DFT results

Within r2SCAN+rVV10, K2MgF4 (I4/mmm) is found to have a ρ of 2.93 g cm⁻³, an E_hull (compound itself excluded from the hull) of -1 meV/atom and a cohesion energy of 4.47 eV per atom. As measured, K2MgF4 (I4/mmm) has a density of 2.88 g/cm³ (pycnometry).
Within r²SCAN, Zr3Ni2S2 (R-3m) is found to have a computed energy band gap of 0.00 eV.
Within PBE+D3(BJ), a 2D slab of Ga2SeS (P3m1) (layer count 1) (remark: doubtful) is found to have an E_vac − E_CBM of 3.89 eV.
Within HSE06, Li2PdCl6 (P-31m) is found to have a computed direct band gap of 2.04 eV.
Li2SrSiTe4 (I-42m) was studied in r2SCAN+rVV10, where its total magnetic moment per atom equals 0.00 Bohr magnetons per atom.
RbN3 (rubidium azide) (P4/mmm) (under biaxial strain of +1.5% in the (100) plane) was studied in r²SCAN (remark: doubtful), where its ε⊥ (normal to the (100) plane) equals -0.871 %.
Within PBEsol, rock salt barium monoselenide (Fm-3m) (under biaxial strain of -0.75% in the (001) plane) is found to have a ρ of 5.162 g cm⁻³, an avg. NN distance rNN of 3.254 Å, a shortest Se–neighbor distance in the first coordination shell of 3.254 Å, a distance from Se to its farthest first-shell neighbor of 3.286 Å and an ε⊥ (normal to the (001) plane) of 0.211 %. In the lab, unstrained BaSe (cubic, Fm-3m) shows a density of 5.02 g/cm³ (298 K).
CeIr4B4 (P4_2/n) was studied in r²SCAN, where its maximum atomic magnetic moment μ_max equals 0.83 μ_B, its volume magnetization μ0M equals 0.08 T and its magnitude of the spin polarization at the Fermi level equals 44 %.
Within r²SCAN, Hf2Pt3 (I4/mmm) is found to have a total magnetic moment per atom of 0.00 Bohr magnetons per atom.
RaIF (P4/nmm) was studied in r2SCAN+rVV10, where its cell volume per atom equals 30.5 Å^3/atom.
Within r²SCAN, K13S2 (R-3) is found to have a formation energy from the elements of -0.42 eV per atom.
Within r²SCAN, LiCuMnS2 (Pccm) is found to have a ρ of 3.56 g cm⁻³, an E_hull (compound itself excluded from the hull) of 49 meV/atom and a cohesion energy of 3.84 eV per atom.
Within PBEsol, CaPt3P (P4mm) is found to have a clean-limit coherence length of 212 nm, a λ⟨ω²⟩ of 214 meV², a relative width of the superconducting gap distribution on the Fermi surface of 46 %, a clean-limit London penetration depth of 51 nm and an Allen–Dynes logarithmic average frequency of 13.0 meV.
The (100) face of rutile germanium(IV) oxide (6.7 Å thin film) was studied in HSE06, where its computed energy band gap equals 3.73 eV. In the lab, bulk GeO2 (rutile, P42/mnm) shows an optical gap of 5.35 eV (direct-allowed transition).
Rh2ZrGa (I4/mmm) was studied in r²SCAN, where its total magnetic moment per atom equals 0.00 Bohr magnetons per atom.
Within RPBE, TiTaB2 (P4/mmm) (on the lattice of TiTaC2) is found to have a mean density of states in a window of roughly ±0.2 eV centred on EF of 0.297 states/eV per atom and a mean carrier speed at the Fermi energy of 7.655 10⁵ m/s.
A 2D slab of AlSe (aluminium monoselenide) (C2/m) (layer count 1) was studied in CHGNet 0.3.0+D3(BJ) (machine-learned potential), where its cleavage energy equals 0.60 J/m².
MgHgIn (Pnma) was studied in r2SCAN, for the best-conducting or the mean polarisation, where its lowest plasmon energy (best-conducting or mean polarization) equals 10.17 eV.
AlTeI (P2_1/c) was studied in r²SCAN, where its DOS effective mass of electrons mde equals 2.72 m_e, its lightest principal electron mass equals 0.62 m_e, its maximum directional electron effective mass equals 3.82 m_e, its interband spacing to the next-higher band at the electron band edge equals 0.08 eV, its hole density-of-states effective mass equals 2.12 m_e and its minimum eigenvalue of the hole effective-mass tensor equals 1.21 m_e.
CsKCdPb (P2_1/m) was studied in r2SCAN+rVV10, where its formation energy from the elements equals -0.26 eV per atom.
tetragonal barium dioxide (I4/mmm) (at a pressure of 2.5 GPa) was studied in PBEsol, where its cell volume per atom equals 15.6 Å^3/atom. In the lab, BaO2 (I4/mmm) at ambient pressure shows a volume of 16.33 Å³/atom (diffraction).
Within r²SCAN, HfZrCSi (P4/mmm) (remark: without LO-TO splitting) is found to have a highest phonon wavenumber at q = 0 (without LO–TO splitting) of 468 cm-1.
Zr2IBrCl2 (P-1) was studied in r²SCAN, where its electronic part of the relative permittivity at the r²SCAN level equals 11.49.
Ca3PbF8 (Pm-3m) was studied in BLYP, where its formation energy from the elements equals -3.64 eV per atom.